Simulation summary

compound & symmetry & functional & result & measured \\
\hline
ordered W0.5Mo0.5O3 & P21/m, no. 11 & HSE06 hybrid DFT & calculated minimum direct band gap 3.36 eV; calculated energy gap including spin-orbit interaction 2.89 eV & - \\
RbNpSn2Br8 & P2/m, no. 10 & HSE06 hybrid DFT & calculated minimum direct band gap 2.84 eV & - \\
K2Be3Mn2F12 & P213, no. 198 & HSE06 hybrid DFT & calculated minimum direct band gap 5.86 eV & - \\
Co2PaO6 & P-31m, no. 162 & HSE06 hybrid DFT & calculated minimum direct band gap 2.25 eV; calculated energy gap including spin-orbit interaction 2.18 eV & - \\
sodium metasilicate (Na2SiO3) & Cmc21, no. 36 & DFT (PBEsol) & calculated minimum direct band gap 4.21 eV & - \\
LuSc(BO3)2 & R-3, no. 148 & HSE06 hybrid DFT & calculated minimum direct band gap 6.59 eV; calculated energy gap including spin-orbit interaction 6.54 eV & - \\
K3ScS3 & C2/m, no. 12 & HSE06 hybrid DFT & calculated minimum direct band gap 3.65 eV; calculated energy gap including spin-orbit interaction 3.65 eV & - \\
K3CuZn2F9 & C2/m, no. 12 & r2SCAN+U & calculated minimum direct band gap 2.36 eV & - \\
LiBa2GaSe4 & P21/m & HSE06 hybrid DFT & calculated minimum direct band gap 2.82 eV; calculated energy gap including spin-orbit interaction 2.55 eV & - \\
Ga2Si2O7 & P21/c, no. 14 & HSE06 hybrid DFT & calculated minimum direct band gap 5.86 eV & - \\
LiMoF6 & C2/m & r2SCAN+U & calculated minimum direct band gap 1.66 eV & - \\
vanadium pentoxide (V2O5) & P21/m, no. 11 & HSE06 hybrid DFT & calculated minimum direct band gap 3.31 eV & V2O5 (Pmmn): smallest direct gap 2.3 eV (powder, diffuse reflectance) \\
galenobismutite (PbBi2S4) & - & HSEsol & calculated minimum direct band gap 1.56 eV; mass per unit volume 7.32 g/cc; ΔE vs. competing phases 2 meV per atom & density 7.19 g/cm³ (galenobismutite, orthorhombic, calculated from X-ray cell) \\
MgHg2Te3 & Cmc21, no. 36 & GW (G0W0 from r2SCAN) & calculated minimum direct band gap 1.28 eV; quasiparticle renormalization factor Z at the VBM 0.74; quasiparticle renormalization factor Z at the CBM 0.77; calculated energy gap including spin-orbit interaction 1.04 eV; calculated direct gap E_g,dir with spin-orbit coupling included 1.04 eV & - \\
AgAs2 & P21/c & HSE06 hybrid DFT & calculated minimum direct band gap 1.20 eV; calculated energy gap including spin-orbit interaction 0.95 eV & - \\
moissanite-6H (silicon carbide) & - & HSE06 hybrid DFT & calculated minimum direct band gap 4.12 eV; calculated energy gap including spin-orbit interaction 2.90 eV & band gap 3.0 eV (6H, 300 K); SiC (3C, F-43m): smallest direct gap 5.8 eV (X5v-X1c critical point transition, assigned with band calculation, reflectivity) \\
KUTaS6 & P312 & HSE06 hybrid DFT & calculated minimum direct band gap 1.78 eV; calculated energy gap including spin-orbit interaction 1.52 eV; calculated direct gap E_g,dir with spin-orbit coupling included 1.52 eV & - \\
Cs2KGdF6 & I4/m, no. 87 & HSE06 hybrid DFT & calculated minimum direct band gap 8.33 eV & - \\
Na2CrSnBr6 & P1, no. 1 & HSE06 hybrid DFT & calculated minimum direct band gap 2.29 eV; calculated energy gap including spin-orbit interaction 2.28 eV & - \\
K2Cu5(OH)4Cl8·2H2O & Pc, no. 7 & HSE06 hybrid DFT & calculated minimum direct band gap 2.99 eV & - \\
NaNpF6 & Fm-3m, no. 225 & HSE06 hybrid DFT & calculated minimum direct band gap 3.50 eV & - \\
cubic spinel cobalt ferrite & - & GW (G0W0 from HSE06) & calculated minimum direct band gap 3.30 eV; calculated energy gap including spin-orbit interaction 2.40 eV; VBM splitting between the two spin channels 0.91 eV; energy separation between the spin-up and spin-down conduction band minima 2.13 eV; quasiparticle renormalization factor Z at the VBM 0.75; quasiparticle renormalization factor Z at the CBM 0.74 & - \\
Sr2CuF6 & I4/mmm & HSE06 hybrid DFT & calculated minimum direct band gap 4.24 eV & - \\
Ag2MgTiS4 & I-4 & r2SCAN meta-GGA & calculated minimum direct band gap 1.96 eV & - \\
In2SnSe3 & P21/m, no. 11 & HSE06 hybrid DFT & calculated minimum direct band gap 0.90 eV; calculated energy gap including spin-orbit interaction 0.79 eV; calculated direct gap E_g,dir with spin-orbit coupling included 0.88 eV & - \\
CuAl5O8 & F-43m & HSE06 hybrid DFT & calculated minimum direct band gap 2.77 eV & - \\
Mn2(BO3)F & Pnma, no. 62 & HSE06 hybrid DFT & calculated minimum direct band gap 4.02 eV & - \\
FrMoF6 & Immm, no. 71 & HSE06 hybrid DFT & calculated minimum direct band gap 2.26 eV & - \\
PbZnO2 & Pmn21, no. 31 & HSE06 hybrid DFT & calculated minimum direct band gap 3.54 eV; calculated energy gap including spin-orbit interaction 3.32 eV; calculated direct gap E_g,dir with spin-orbit coupling included 3.37 eV & - \\
KSbF4 & Pmmn, no. 59 & HSE06 hybrid DFT & calculated minimum direct band gap 5.74 eV; calculated energy gap including spin-orbit interaction 5.63 eV; calculated direct gap E_g,dir with spin-orbit coupling included 5.70 eV & - \\
Li3Sc3USe8 & R-3m, no. 166 & r2SCAN meta-GGA & calculated minimum direct band gap 0.58 eV; calculated energy gap including spin-orbit interaction 0.20 eV & - \\
Ba2RuO5 & I4mm, no. 107 & HSE06 hybrid DFT & calculated minimum direct band gap 2.30 eV; calculated energy gap including spin-orbit interaction 1.99 eV & - \\